Sc5Si3 on Si(110), with segregated Ga; r²SCAN with HSE06 band edges (remark: this method failed its lab check); electron barrier 0.27 eV; hole barrier 0.85 eV
kesterite-type Cu2ZnSnS4, Cu on the Zn site, defect formation energy minimized over growth conditions; r²SCAN with HSE06 band edges; formation energy with Fermi level in mid gap 0.19 eV
Fe2Cd (space group Fd-3m, No. 227), (311) facet; r²SCAN; work function 4.09 eV
ordered Mg0.5Zn0.5Se (space group Pmc2_1, No. 26); r²SCAN+rVV10 and r²SCAN; elastic constant (C44) 19.3 GPa; elastic constant (C55) 17.4 GPa; elastic constant (C66) 18.7 GPa
SrPd2As2 (space group I4/mmm); r²SCAN; resistivity at 300 K 30.0 μΩ cm [measured: resistivity 20 μΩ cm (in the basal plane, 300 K, four-probe ac)]
MnCoRh4Ga2 (space group P4/mmm, No. 123); r²SCAN; permittivity at 633 nm (ε1) 3.6; permittivity at 633 nm (ε2) 26
Ca3WO6 (space group R-3, No. 148), O monovacancy, crystallographic site 18f, atomic coordinates (0.03, 0.19, 0.4); r²SCAN with HSE06 band edges (remark: further charges may be stable); emission width at 300 K (hole capture at charge +1) 0.71 eV
Zr4Ir2Co (space group R-3m), +1% biaxial strain in the (0001) plane; GGA-PBEsol; lattice constant a 4.580 Å; lattice constant c 21.81 Å; density 10.16 g/cm³; mean distance to the nearest neighbour 2.740 Å; shortest distance from Ir to its first shell of neighbours 2.736 Å; longest distance from Ir to its first shell of neighbours 2.816 Å
Ba3Sn2Sb2 (space group C2/m); r²SCAN+rVV10; field gradient Vzz (Sn) -12.9 ×10²¹ V/m²; field gradient's asymmetry (Sn) 0.43; field gradient Vzz (Sb) 31.4 ×10²¹ V/m²; field gradient's asymmetry (Sb) 0.01; quadrupole coupling size (Sb) 412 MHz; highest NQR line (Sb) 123 MHz
Ag5As (space group Cmmm, No. 65); r²SCAN; bulk modulus 100 GPa
ordered Cs2Rb0.5K0.5P (space group P-6m2, No. 187); r²SCAN; formation energy -0.31 eV per atom
Ca2FeRhSn4 (space group Amm2, No. 38); r²SCAN; elastic constant (C44) 30.6 GPa; elastic constant (C55) 31.1 GPa; elastic constant (C66) 60.1 GPa
CaTi2WO8 (space group C2/m), (110) surface, 14.1 Å film; HSE06; theoretical band gap 3.73 eV
Ca2MgSn (space group P4/mmm, No. 123); r²SCAN; absorption of a small sphere in water (400 to 700 nm) 20 μm²/μm³; absorption of a small sphere in water (700 to 1350 nm) 7.2 μm²/μm³
LiOsF6 (space group R-3, No. 148); r²SCAN; sizes of spin moments (with spin-orbit coupling, Os) 1.37 μB
Zn4O3S (space group I-42m, No. 121); r²SCAN; hole mass (in the ab plane) 1.5 m_e; hole mass (along c) 1.8 m_e
CaIr2P2 (space group P3221), (10-10) surface, ending in half a plane of P over P and Ir, from the bulk band edges; r²SCAN; surface electron affinity 4.53 eV
Ba4Fe2Se4I5 (space group I4/m, No. 87); r²SCAN; highest vibration at Γ, without the longitudinal shift 321 cm⁻¹; share of the strongest infrared line in the strength of all 17 %; strength of the strongest infrared line 256 km/mol per formula unit; strength per volume of all the infrared lines 2.79 km/mol per Å³
LiTiO2 (space group I4_1/amd, No. 141); r²SCAN; formation energy -2.87 eV per atom
Cu2Ga2SeTe3 (space group C2); HSE06; theoretical band gap 1.30 eV
C3H10CdNO7P (space group Cc); r²SCAN+rVV10; energy above hull 112 meV/atom; cohesive energy 4.29 eV/atom; density 2.64 g/cm³
CoH2Br2 (space group C2/m); r²SCAN+U+rVV10 shifted to the HSE06 gap; onset of direct absorption at 1 per μm 4.00 eV; theoretical onset above band gap 0.47 eV; direct absorption at 589 nm 0.00 per μm; efficiency of an ideal solar cell 0.5 μm thick by direct absorption 0.0 %
Ti5VFe4 (space group P4/mmm, No. 123); r²SCAN (remark: metallic, and in good metals electrons carry most of the heat); bulk over shear modulus 1.80; longitudinal sound speed 6.93 km/s; transverse sound speed 3.92 km/s; mean sound speed 4.36 km/s; Debye temperature 548 K; minimum lattice thermal conductivity 1.5 W/(m K)
HfZr4C4 (space group I4/m, No. 87), (001) facet; r²SCAN; work function 3.48 eV